DFT results

We ran HSE06 + spin-orbit coupling on holes in the valence band of strontium amide (Sr(NH2)2) in I41/amd and found that its Seebeck coefficient S at T = 600 K and doping concentration 1e+18 cm⁻³ is 790 μV/K, its Seebeck coefficient S at T = 600 K and doping concentration 1e+19 cm⁻³ is 592 μV/K, its Seebeck coefficient S at T = 600 K and doping concentration 1e+20 cm⁻³ is 394 μV/K and its Seebeck coefficient S at T = 600 K and doping concentration 1e+21 cm⁻³ is 198 μV/K.
We ran r²SCAN with HSE06 band edges on Br_S in sodium tetrasulfide (NaS2) in I-42d (16e site (0.03, 0.25, 0.3)) and found that its number of unpaired electrons in the +1 charge state is 0.00, its number of unpaired electrons in the 0 charge state is 1 and its number of unpaired electrons in the -1 charge state is 0.00.
When La5Ir2O12 in C2/m is calculated with HSE06, the computed minimum direct energy gap is 0.83 eV.
When YPt2Sn in P63/mmc is calculated with rMS-RPBEl, the heat of formation is -1.06 eV per atom.
When Na3AgO2(110) (Ibam) covered by AlInAs2(100) (P-4m2) [zincblende (110)] is calculated with r²SCAN+rVV10, the ideal work of separation is 1.59 J m-2, the shortest nearest-neighbour distance across the interface is 1.69 Å and the interface dipole is 2.62 eV.
We ran r2SCAN on the (110) surface of ScAuAgGa in F-43m (9.2 Å film) and found that its average nearest-neighbor distance is 2.694 Å, its slab thickness d between the centres of the outermost atoms is 8.264 Å and its min. internuclear distance is 2.634 Å.
Measurements on BaPtAs (P-6m2) find a = 4.308, c = 4.761 Å (single crystal, 100 K, single-crystal X-ray diffraction). When SrPtSb-type BaPtAs is calculated with r2SCAN, the density is 8.652 g cm⁻³, the average nearest-neighbor distance is 2.825 Å, the cell parameter a is 4.335 Å, the lattice parameter c is 4.804 Å and the mean Pt-site bond distance (CN = 3) is 2.503 Å.
We ran r2SCAN on Fe7Al12 in P-1 and found that its shear modulus is 73 GPa.
When Sc3Ru3SiAs2 in P-62m is calculated with r2SCAN, the N_3d(EF) of Sc in states/(eV·Sc atom) is 0.16, the N_4d(EF) of Ru in states/(eV·Ru atom) is 0.48, the N_3p(EF) of Si in states/(eV·Si atom) is 0.12, the N_4s(EF) of As in states/(eV·As atom) is 0.005 and the N_4p(EF) of As in states/(eV·As atom) is 0.048.
When Rb3MoF7 in Cm is calculated with r²SCAN+U, the average partial charge on rubidium by Bader partitioning is 0.92 e, the average partial charge on molybdenum by Bader partitioning is 2.60 e and the average partial charge on fluorine by Bader partitioning is -0.76 e.
We ran r2SCAN on CaAgZnIn in F-43m and found that its free-carrier plasma frequency is 5.93 eV, its rms band velocity at the Fermi level is 9.94 ×10⁵ m/s and its figure of merit ρ0λ is 14.4 ×10⁻¹⁶ Ω m².
We ran r2SCAN on amorphous (SiO2)0.716(La2O3)0.136(CaO)0.148 (remark: a learned potential made the glass) and found that its static relative permittivity is 9.109.
When GaAl2P2As in I-4m2 is calculated with PBEsol+D3(BJ), the lowest zone-center optical phonon frequency (negative if imaginary) is 88.58 cm^-1.
When Al_i in La3AlO6 in Cmc21 is calculated with HSE06, the trap level Et − Ev (+3/+1) is 4.22 eV and the trap depth Ec − Et (+3/+1) is 1.58 eV.
When Sc2TeSe in P63/mmc is calculated with r2SCAN, the color coordinate L* is 70, the a* is 2, the b* value is 29 and the chroma C* is 29.
We ran r2SCAN on Mn3Ga4 in C2/m and found that its N_3d(EF) of Mn in states/(eV·Mn atom) is 0.72, its N_4s(EF) of Ga in states/(eV·Ga atom) is 0.037 and its N_4p(EF) of Ga in states/(eV·Ga atom) is 0.22.
We ran r2SCAN on YScCu2Ge2 in P-3m1 and found that its N_4d(EF) of Y in states/(eV·Y atom) is 0.50, its N_3d(EF) of Sc in states/(eV·Sc atom) is 0.62, its N_3d(EF) of Cu in states/(eV·Cu atom) is 0.088, its N_4s(EF) of Ge in states/(eV·Ge atom) is 0.007 and its N_4p(EF) of Ge in states/(eV·Ge atom) is 0.13.
We ran r²SCAN with HSE06's shift on amorphous Ge28Se36Te36 (remark: a learned potential made the glass; this method failed a lab check: Tauc gap, between like materials) and found that its computed optical gap E_opt from Tauc extrapolation is 1.054 eV.
We ran r²SCAN+U on K2MnSi3O8 in P1 and found that its local magnetic moment on Mn is 4.05 Bohr magnetons.
We ran LDA on InAl5As3Bi3 in P3m1 (in the InAl5As3Sb3 lattice) and found that its computed energy gap is 0.00 eV.
When Mg4Zn4P12ON24 in Cm is calculated with r²SCAN+rVV10, the volume is 11.6 Å³ per atom.
When the (010) surface of PbSn5Se6 in C2/m (6.3 Å film) is calculated with r2SCAN, the surface energy γ is 0.53 J m-2.
When H_i in calcium scandate (CaSc2O4) in Fd-3m is calculated with HSE06, the trap level Et − Ev (+1/-1) is 4.10 eV and the trap depth Ec − Et (+1/-1) is 1.48 eV.
We ran HSE06 on CsSbTe2Se2 in P-1 and found that its computed energy gap is 1.52 eV.
We ran r²SCAN + spin-orbit coupling on In3GeO6 in Cmc21 (remark: The undoped crystal's own electrons and holes change the coefficient by 10 μV/K or more up to 10²¹ per cm³ at 300 K, up to 10²¹ at 600 K and up to 10²¹ at 900 K, and the second set's often at heavier doping and lower temperature too. Those values, of which some even have their sign reversed, hang on the overlap, and on giving electrons and holes the same relaxation time. r2SCAN can close a real gap. HSE06 gives these bands no gap) and found that its intrinsic c-axis conductivity per unit relaxation time (σc/τ) at T = 300 K is 240 ×10¹⁸ per Ω m s, its intrinsic c-axis conductivity per unit relaxation time (σc/τ) at T = 600 K is 240 ×10¹⁸ per Ω m s and its intrinsic c-axis conductivity per unit relaxation time (σc/τ) at T = 900 K is 240 ×10¹⁸ per Ω m s.
We ran r2SCAN on Ca3Pt8Ga in R3m and found that its wavelength of the dip in reflectivity is 710 nm and its reflectance at the dip is 54 %.
We ran r2SCAN on VMnRh6 in P4/mmm and found that its volume is 13.6 Å³ per atom.
We ran optB88-vdW on Pb3SeTe2 in Immm and found that its computed lowest direct band-gap energy E_dir is 0.715 eV.
We ran r²SCAN+rVV10 on AgPuCl4 in C2/m and found that its computed electronic band gap of a single layer is 1.11 eV, its computed monolayer direct band gap is 1.12 eV and its computed monolayer bandgap with SOC is 0.94 eV.
When Ti3CP in Cmcm is calculated with r2SCAN, the bare intraband plasma frequency ħω_p is 3.12 eV, the smallest eigenvalue of the unscreened plasma frequency tensor is 2.41 eV, the energy of the lowest-lying plasmon is 20.51 eV, the solar absorptance of an opaque sample is 46 %, the T_lum (film thickness 10 nm) is 26 % and the hyperbolic bandwidth is 0.00 eV.
When LaSnBi in Cmcm is calculated with r²SCAN+rVV10, the mean E_vac for a set of vacancies is 1.71 eV.
When Ca2ZnBiN in P4/mmm is calculated with r2SCAN, the N(EF) including spin-orbit coupling is 0.12 per eV per atom.